First-principles data

* Nb₅Pt (Cmmm): DFT-r2SCAN shear modulus 68.6 GPa, Young's modulus 185 GPa, Poisson ratio 0.35, density 10.5 g/cm³, hydrostatic bulk modulus 199 GPa, universal anisotropy index 0.23
* CaLaAuTe₃ (Cmcm): r2SCAN+rVV10 shear modulus 15.9 GPa, Young's modulus 42.4 GPa, Poisson ratio 0.33, density 6.82 g/cm³, hydrostatic bulk modulus 41.8 GPa, universal anisotropy index 1.5
* NdGaO3 (Pnma): DFT-r2SCAN shear modulus 89.8 GPa, Young's modulus 232 GPa, Poisson ratio 0.29, density 7.52 g/cm³, hydrostatic bulk modulus 185 GPa, universal anisotropy index 0.22 [experiment: shear modulus 92.4 GPa (77 K, ultrasonic elastic constants), density 7.561 g/cm³ (perovskite, from unit-cell volume), bulk modulus 190 GPa (77 K, ultrasonic elastic constants)]
* LaRhSi₂ (R-3m): DFT-r2SCAN shear modulus 40.9 GPa, Young's modulus 111 GPa, Poisson ratio 0.35, density 6.38 g/cm³, hydrostatic bulk modulus 119 GPa, universal anisotropy index 5.8
* cubanite (CuFe2S3) (Pnma): DFT-r2SCAN shear modulus 25.4 GPa, Young's modulus 67.9 GPa, Poisson ratio 0.34, density 4.09 g/cm³, hydrostatic bulk modulus 70.1 GPa, universal anisotropy index 0.18 [experiment: density 4.11 g/cm³ (cubanite), bulk modulus 64 GPa (orthorhombic cubanite, powder, 300 K, XRD volume compression)]
* KLi₂Sb (Fm-3m): r2SCAN+rVV10 shear modulus 16 GPa, Young's modulus 40 GPa
* BiIn₃Te₄ (I4/mmm): r2SCAN+rVV10 shear modulus 14.4 GPa, Young's modulus 39.1 GPa, Poisson ratio 0.36, density 7.13 g/cm³, hydrostatic bulk modulus 46.9 GPa, universal anisotropy index 0.72
* NbVAu (P-1): DFT-r2SCAN shear modulus 48.5 GPa, Young's modulus 132 GPa, Poisson ratio 0.36, density 11.5 g/cm³, hydrostatic bulk modulus 152 GPa, universal anisotropy index 1.4